{"compound": "GaPt2LaSi", "space_group": "P4/nmm, no. 129", "method": "DFT-r2SCAN", "shear modulus [GPa]": 40.7, "Young's modulus [GPa]": 111, "Poisson ratio": 0.37, "density [g/cm³]": 11, "hydrostatic bulk modulus [GPa]": 142, "universal anisotropy index": 1.8}
{"compound": "SrLa7Cu3ZnO16", "space_group": "P1", "method": "DFT-r2SCAN", "shear modulus [GPa]": 66.5, "Young's modulus [GPa]": 171, "Poisson ratio": 0.29, "density [g/cm³]": 6.89, "hydrostatic bulk modulus [GPa]": 130, "universal anisotropy index": 0.30}
{"compound": "SrMgSn2Se4", "space_group": "P2/m", "method": "r²SCAN+rVV10", "shear modulus [GPa]": 29.4, "Young's modulus [GPa]": 74.7, "Poisson ratio": 0.27, "density [g/cm³]": 5.19, "hydrostatic bulk modulus [GPa]": 54.5, "universal anisotropy index": 1.2}
{"compound": "PtSc2Si", "space_group": "Amm2, no. 38", "method": "DFT (LDA)", "shear modulus [GPa]": 53, "Young's modulus [GPa]": 139}
{"compound": "ZnAuYCa", "space_group": "P4mm, no. 99", "method": "DFT-r2SCAN", "shear modulus [GPa]": 29.6, "Young's modulus [GPa]": 75.4, "Poisson ratio": 0.27, "density [g/cm³]": 6.93, "hydrostatic bulk modulus [GPa]": 55.7, "universal anisotropy index": 0.13}
{"compound": "Nb3CaS6", "space_group": "P6322, no. 182", "method": "DFT-r2SCAN", "shear modulus [GPa]": 42.8, "Young's modulus [GPa]": 106, "Poisson ratio": 0.24, "density [g/cm³]": 4.04, "hydrostatic bulk modulus [GPa]": 64.3, "universal anisotropy index": 0.85}
{"compound": "Pd3MgO6", "space_group": "Cmmm, no. 65", "method": "DFT-r2SCAN", "shear modulus [GPa]": 68.8, "Young's modulus [GPa]": 185, "Poisson ratio": 0.34, "density [g/cm³]": 6.66, "hydrostatic bulk modulus [GPa]": 194, "universal anisotropy index": 1.8}
{"compound": "Zn8Ni4Ho", "space_group": "I4/mmm, no. 139", "method": "DFT-r2SCAN", "shear modulus [GPa]": 53, "Young's modulus [GPa]": 140}
{"compound": "AgGeIrO6", "space_group": "C2/c, no. 15", "method": "DFT-r2SCAN", "shear modulus [GPa]": 43.7, "Young's modulus [GPa]": 116, "Poisson ratio": 0.33, "density [g/cm³]": 7.52, "hydrostatic bulk modulus [GPa]": 95.1, "universal anisotropy index": 1.8}
{"compound": "Nb5Hf3S4", "space_group": "C2/m, no. 12", "method": "DFT-r2SCAN", "shear modulus [GPa]": 50, "Young's modulus [GPa]": 122}
{"compound": "W4VSi3", "space_group": "I4/mcm, no. 140", "method": "DFT-r2SCAN", "shear modulus [GPa]": 144, "Young's modulus [GPa]": 368}
{"compound": "KAuS2O8", "space_group": "C2/c, no. 15", "method": "DFT-r2SCAN", "shear modulus [GPa]": 14.4, "Young's modulus [GPa]": 36.3, "Poisson ratio": 0.26, "density [g/cm³]": 4.22, "hydrostatic bulk modulus [GPa]": 21.9, "universal anisotropy index": 4.9}
{"compound": "SnPdMgLi", "space_group": "F-43m, no. 216", "method": "r²SCAN+rVV10", "shear modulus [GPa]": 43, "Young's modulus [GPa]": 111}
{"compound": "Ba8Pt3Ag", "space_group": "R-3m", "method": "r²SCAN+rVV10", "shear modulus [GPa]": 6.3, "Young's modulus [GPa]": 16.5, "Poisson ratio": 0.31, "density [g/cm³]": 5.48, "hydrostatic bulk modulus [GPa]": 13.0, "universal anisotropy index": 1.2}
{"compound": "Sr7HfB6O18", "space_group": "R-3, no. 148", "method": "DFT-r2SCAN", "shear modulus [GPa]": 39.1, "Young's modulus [GPa]": 89.9, "Poisson ratio": 0.15, "density [g/cm³]": 4.48, "hydrostatic bulk modulus [GPa]": 42.4, "universal anisotropy index": 0.23}
{"compound": "AlGa3Sr", "space_group": "I4mm, no. 107", "method": "DFT-r2SCAN", "shear modulus [GPa]": 27.3, "Young's modulus [GPa]": 70.6, "Poisson ratio": 0.30, "density [g/cm³]": 5.05, "hydrostatic bulk modulus [GPa]": 57.2, "universal anisotropy index": 0.35}
{"compound": "Al2Cs3F9", "space_group": "P63/mmc, no. 194", "method": "DFT-r2SCAN", "shear modulus [GPa]": 12.2, "Young's modulus [GPa]": 31.7, "Poisson ratio": 0.30, "density [g/cm³]": 4.22, "hydrostatic bulk modulus [GPa]": 25.6, "universal anisotropy index": 0.19}
{"compound": "AlPtSi", "space_group": "F-43m, no. 216", "method": "DFT-r2SCAN", "shear modulus [GPa]": 44, "Young's modulus [GPa]": 120}
{"compound": "RhPtTe4", "space_group": "P2/m, no. 10", "method": "r²SCAN+rVV10", "shear modulus [GPa]": 32.9, "Young's modulus [GPa]": 83.4, "Poisson ratio": 0.27, "density [g/cm³]": 9.14, "hydrostatic bulk modulus [GPa]": 53.4, "universal anisotropy index": 1.1}
{"compound": "Fe4Sb2O9", "space_group": "P321", "method": "r²SCAN+U", "shear modulus [GPa]": 24, "Young's modulus [GPa]": 60}
{"compound": "AlGa2Ru4Cr", "space_group": "R-3m, no. 166", "method": "DFT-r2SCAN", "shear modulus [GPa]": 108, "Young's modulus [GPa]": 278}
{"compound": "Eu2H3Br", "space_group": "P-3m1, no. 164", "method": "DFT-r2SCAN", "shear modulus [GPa]": 26.4, "Young's modulus [GPa]": 65.5, "Poisson ratio": 0.24, "density [g/cm³]": 6.36, "hydrostatic bulk modulus [GPa]": 41.4, "universal anisotropy index": 0.89}
{"compound": "Tl5I2Br3", "space_group": "C2/m, no. 12", "method": "r²SCAN+rVV10", "shear modulus [GPa]": 5.2, "Young's modulus [GPa]": 14.2, "Poisson ratio": 0.37, "density [g/cm³]": 6.57, "hydrostatic bulk modulus [GPa]": 17.8, "universal anisotropy index": 4.7}
{"compound": "YTlTe2", "space_group": "R-3m, no. 166", "method": "r²SCAN+rVV10", "shear modulus [GPa]": 21.9, "Young's modulus [GPa]": 54.6, "Poisson ratio": 0.25, "density [g/cm³]": 6.68, "hydrostatic bulk modulus [GPa]": 36.1, "universal anisotropy index": 1.4, "experiment": "density = 6.49 g/cm³ (α-NaFeO2 type, X-ray density)"}
{"compound": "Pd3Ca2", "space_group": "Immm, no. 71", "method": "DFT-r2SCAN", "shear modulus [GPa]": 27.5, "Young's modulus [GPa]": 74.0, "Poisson ratio": 0.34, "density [g/cm³]": 6.33, "hydrostatic bulk modulus [GPa]": 77.0, "universal anisotropy index": 1.3}
{"compound": "InRhNiLa", "space_group": "Pmma, no. 51", "method": "r²SCAN+rVV10", "shear modulus [GPa]": 27.6, "Young's modulus [GPa]": 75}
{"compound": "zircon-type samarium chromate(V)", "method": "DFT-r2SCAN", "shear modulus [GPa]": 46, "Young's modulus [GPa]": 123}
{"compound": "ZnCd7Te8", "space_group": "F-43m, no. 216", "method": "r²SCAN+rVV10", "shear modulus [GPa]": 15, "Young's modulus [GPa]": 39}
{"compound": "MgBaS2", "space_group": "Pmmn, no. 59", "method": "r²SCAN+rVV10", "shear modulus [GPa]": 28.1, "Young's modulus [GPa]": 72.0, "Poisson ratio": 0.28, "density [g/cm³]": 3.72, "hydrostatic bulk modulus [GPa]": 54.2, "universal anisotropy index": 0.63}
{"compound": "low clinoenstatite magnesium metasilicate", "method": "DFT-r2SCAN", "shear modulus [GPa]": 78.6, "Young's modulus [GPa]": 193, "Poisson ratio": 0.22, "density [g/cm³]": 3.21, "hydrostatic bulk modulus [GPa]": 113, "universal anisotropy index": 0.28, "experiment": "density = 3.2 g/cm³ (clinoenstatite), bulk modulus = 111 GPa (clinoenstatite, 300 K); MgSiO3 (Pbca): Poisson's ratio = 0.215 (295 K, Voigt-Reuss-Hill average of measured elastic constants); MgSiO3 (orthorhombic): shear modulus = 75.67 GPa (single crystal, 298 K, Hill average from single-crystal elastic constants, Brillouin scattering); MgSiO3 (phase not stated): Young's modulus = 90 GPa (ceramic)"}
{"compound": "LaCrO5H", "space_group": "P21/c, no. 14", "method": "DFT-r2SCAN", "shear modulus [GPa]": 25.8, "Young's modulus [GPa]": 69.4, "Poisson ratio": 0.34, "density [g/cm³]": 4.31, "hydrostatic bulk modulus [GPa]": 73.7, "universal anisotropy index": 1.8}
{"compound": "PtRu4Sc5", "space_group": "P4/mmm, no. 123", "method": "DFT-r2SCAN", "shear modulus [GPa]": 60.3, "Young's modulus [GPa]": 160, "Poisson ratio": 0.33, "density [g/cm³]": 8.29, "hydrostatic bulk modulus [GPa]": 153, "universal anisotropy index": 0.28}